Computed values

Crystal & Space group & Functional & Volume [Å³/atom] & measured \\
\hline
IrCuB & Fdd2 & r2SCAN meta-GGA & 11.7 & volume = 11.74 Å³/atom (diffraction) \\
Fr3Bi & P63/mmc & DFT (PBEsol) & 58.4 & - \\
Ta$_{2}$FeB$_{2}$ & P4/mbm & r2SCAN meta-GGA & 11.3 & - \\
Mg$_{2}$Zn$_{2}$S$_{3}$Se & Cmm2 & B1WC & 21.5 & - \\
W$_{2}$Mn$_{3}$Si & P6$_{3}$/mmc & r2SCAN meta-GGA & 12.7 & - \\
CoPtSbO$_{6}$ & P4$_{2}$nm & r2SCAN+U & 10.8 & - \\
Na$_{6}$Ca$_{3}$U$_{2}$O$_{12}$ & C2 & r2SCAN meta-GGA & 14.2 & - \\
AuCuAg & P3m1 & HSEsol & 15.3 & - \\
Sc$_{3}$RhNi$_{2}$Si$_{2}$Ge & Pm & r2SCAN meta-GGA & 15.3 & - \\
Sn$_{2}$GePb$_{5}$ & Cmm2 & r2SCAN+SOC & 37.8 & - \\
InAl$_{2}$GaAs$_{2}$Sb$_{2}$ & Pm & PET-OMAD-S (machine-learned potential) & 27.1 & - \\
Cu2C & Pnnm & r2SCAN meta-GGA & 10.7 & - \\
Mg$_{3}$In$_{6}$Sn$_{2}$ & P1 & r2SCAN meta-GGA & 25.2 & - \\
Ta4Nb4Re & C2/m & r2SCAN meta-GGA & 17.5 & - \\
Hg$_{3}$BiI$_{3}$ & Pm & r2SCAN+rVV10 & 39.0 & - \\
Ti2Ir & Fd-3m & r2SCAN meta-GGA & 16.4 & - \\